Computed values

Compound  Space group  Case  Method  Remark  Result  lab value
RbMnO2  P-1  -  r2SCAN+U and HSE06  -  highest infrared-active longitudinal optical mode frequency 693 cm^-1  -
Cs2NaSc3F12  R-3m, no. 166  -  r2SCAN  -  Cs 5p PDOS per atom integrated over occupied states 6.0; centroid of the occupied Cs 5p PDOS (E_VBM = 0) -4.58 eV; Sc 3d PDOS per atom integrated over occupied states 1.0; centroid of the occupied Sc 3d PDOS (E_VBM = 0) -2.16 eV; F 2p PDOS per atom integrated over occupied states 5.6; centroid of the occupied F 2p PDOS (E_VBM = 0) -1.28 eV  -
BaIn4Se7  Pmn2_1, no. 31  -  r2SCAN+rVV10  -  heat of formation -1.0 eV per atom  -
GaVS4  Pnc2, no. 30  -  PBEsol  -  ρ 4.006 g/cm^3; mean distance to the closest neighbouring atom 2.312 Å; cell parameter a 6.021 Å; lattice constant b 5.048 Å; unit-cell parameter c 6.789 Å; S-site bond distance averaged over the first neighbor shell 2.363 Å  -
Y4Pt3Si  Pmm2, no. 25  -  r2SCAN  -  zz component of the Si electric-field-gradient tensor in its principal axis system -1.49 ×10²¹ V/m²; η of the EFG at Si 0.54  -
amorphous As50Te33Sb17  -  -  r2SCAN+rVV10  a learned potential made the glass  mass density 5.51 g/cm^3  -
Sc6AsP2Te3  C2/m, no. 12  -  r2SCAN  -  free-carrier plasma energy without interband screening 3.62 eV; minimum unscreened plasma energy over polarizations 2.23 eV; lowest-energy plasmon 17.16 eV; α_s (opaque sample) 61 %; luminous transmittance of a 10 nm thick film 44 %; width of the hyperbolic region 0.40 eV  -
La3CuAu3  Imm2, no. 44  -  r2SCAN  -  interband ε_2 at 3 eV 7.4; interband ε_2 at 5 eV 6.6  -
AgBTe2  I-42d, no. 122  -  Boltzmann equation in r2SCAN  -  r2SCAN BTE coherent share of κ_lat at room temperature 9.74 %; κ_ph anisotropy ratio (max/min, 300 K, r2SCAN-BTE) 1.26; minimum over directions of the lattice thermal conductivity κ_l at room temperature from r2SCAN Boltzmann transport 1.22 W/(m·K); average relative linewidth ⟨Γ/ω⟩ at room temperature from the r2SCAN phonon Boltzmann equation 3.07 %; r2SCAN direction-averaged lattice thermal conductivity κ_L at room temperature 1.43 W/(m·K)  -
KOsOCl4  C2/m  -  r2SCAN+rVV10  -  distance to the convex hull 0.0 meV/atom; cohesion energy 3.80 eV per atom; ρ 4.17 g/cm^3; heat of formation with spin-orbit effects included -1.286 eV per atom  -
Lu2Re3Al  P6_3/mmc, no. 194  -  r2SCAN  -  net spin moment 0.0 μB/atom  -
(010) Ca2Cu2Ga surface  C2/c, no. 15  t_film = 11.1 Å  HSE06  -  theoretical electronic band gap 0.0 eV  -
zinc-blende aluminum nitride  -  +1.5% [001] uniaxial strain  DD-RSH-CAM  -  theoretical electronic band gap 5.4 eV  unstrained AlN (zincblende, F-43m): band gap 5.34 eV
Nb4InB2As  P-6m2, no. 187  -  r2SCAN  -  density of states at the Fermi energy 0.28 per eV per atom  -
Fm-3m CoSi2(111) on Ccce AuSn4(001)  -  -  r2SCAN+rVV10  -  work of separation W_sep 1.76 J m-2; closest atomic contact across the interface 2.57 Å; work function difference (film minus the substrate) 0.84 eV  -
TlCaO2Cl  P2_1/m, no. 11  -  r2SCAN  -  ΔE(VB1–VB2) 0.00 eV  -
Ti2MoRh  P4/mmm, no. 123  -  r2SCAN  -  real part of the relative permittivity at 633 nm -5.0; ε″(633 nm) 29  -
YScIn2N4  P4mm, no. 99  (001) in-plane biaxial strain of -2%  HISS  -  minimum optical phonon frequency ω_min at the Γ point (imaginary modes negative) 118.4 cm^-1  -
melilite-type Sr2CoGe2O7  -  -  r2SCAN+U and HSE06  -  effective e_33 along the optimum direction 0.08 C/m2; maximum longitudinal piezoelectric strain constant 1.5 pC/N; max. shear d coefficient 4.2 pC/N; magnitude of the hydrostatic piezoelectric coefficient d_h 0.0 pC/N; highest longitudinal piezoelectric coefficient g 18.2 mV m/N; highest electromechanical coupling constant K² (thickness mode) 0.1 %  -
Rb2CdCl2F2  I4/mmm  at 300 K  r2SCAN+rVV10  -  phonon frequency below which 50% of the heat is carried for a grain size of 100 nm 52 cm^-1; phonon frequency below which 90% of the heat is carried for a grain size of 100 nm 123 cm^-1  -
BaSrSn  Pnma, no. 62  -  HSE06 with spin–orbit coupling  -  undoped c-axis Seebeck coefficient at room temperature -399 uV/K; undoped c-axis Seebeck coefficient at 600 K -236 uV/K; undoped c-axis Seebeck coefficient at 900 K -186 uV/K  -
F-43m InSb(110) on P213 RuSi(110)  -  -  r2SCAN+rVV10 with HSE06 band edges  -  band offset VBM(film) − VBM(substrate) -0.338 eV; band offset CBM(film) − CBM(substrate) -0.946 eV  -
MgNb4Pt5  P4/mmm, no. 123  -  r2SCAN  -  Nb 4d PDOS per atom integrated over occupied states 4.2; niobium 4d band centre (filled states only, Fermi level at zero) -2.62 eV; Pt 5d PDOS per atom integrated over occupied states 8.9; platinum 5d band centre (filled states only, Fermi level at zero) -4.10 eV  -
CaGa3  Pm-3m  -  HSEsol  -  cell volume per atom 19 A^3/atom  -
rutile MoO2  P42/mnm  -0.75% biaxial strain in the (110) plane  r2SCAN  -  cell parameter a 4.626 Å; unit-cell parameter c 3.165 Å; ρ 6.275 g/cm^3; mean distance to the closest neighbouring atom 1.991 Å; shortest Mo–neighbor distance in the first coordination shell 1.981 Å; longest Mo–neighbour distance in the first coordination sphere 2.040 Å  unstrained MoO2 (P21/c): density 6.47 g/cm³ (given as specific gravity); unstrained MoO2 (P42/mnm): a = 4.847, c = 2.814 Å (diffraction)
HfTa2Se4S2  Pm  -  r2SCAN+rVV10  -  net spin moment 0.0 μB/atom  -
CeCuInS3  Cmcm, no. 63  -  r2SCAN  -  heat of formation -1.2 eV per atom  -
YMg2Ni9  R-3m, no. 166  -  r2SCAN  -  average on-site force constant of Y 117 N/m; average on-site force constant of Mg 81 N/m; average on-site force constant of Ni 147 N/m  -
C2H10As2N2O4  C2/c, no. 15  V_H, 8f site at (0.15, 0.19, 0.95)  r2SCAN+rVV10 with HSE06 band edges  -  zero-phonon line for electron capture in charge state 0 3.59 eV; Franck–Condon relaxation energy on electron trapping by the 0 charge state 1.44 eV; avg. phonon energy (e⁻ capture at q = 0) 120 meV; configuration-coordinate crossing-point barrier for electron capture by the 0 charge state 0.80 eV; luminescence band maximum for radiative capture of an electron by the defect with charge 0 2.15 eV; photoluminescence linewidth at room temperature for recombination of a conduction-band electron with the defect in charge state 0 0.99 eV  -
Zr4BN3  Cmmm  (201) surface  r2SCAN  on (201), next to B and Zr  dissociative adsorption barrier of gas-phase H2 (r2SCAN) 0.091 eV; dissociation barrier of adsorbed H2 (r2SCAN) 0.28 eV; r²SCAN transition state energy for dissociative chemisorption of H2 0.09 eV; E_FS(H2 dissociation, adjacent fragments, r²SCAN) -0.31 eV  -
MgPd8Zn2  C2/m, no. 12  -  r2SCAN  -  absolute value of the nuclear quadrupole coupling constant of zinc 4.87 MHz; highest NQR transition frequency for Zn 1.46 MHz  -
Sc4PdNi2Zn  R-3m  Mn substituting for Sc (next to 4 Ni, 1 Pd and 3 Zn), 1 in 16  r2SCAN+rVV10  -  N(E) within ~0.4 eV of E_F 0.649 states/eV per atom; spin polarization P close to the Fermi level -0.30 %; total spin moment m_s of the cell 4.587 μB; maximum local spin moment 4.154 μB  -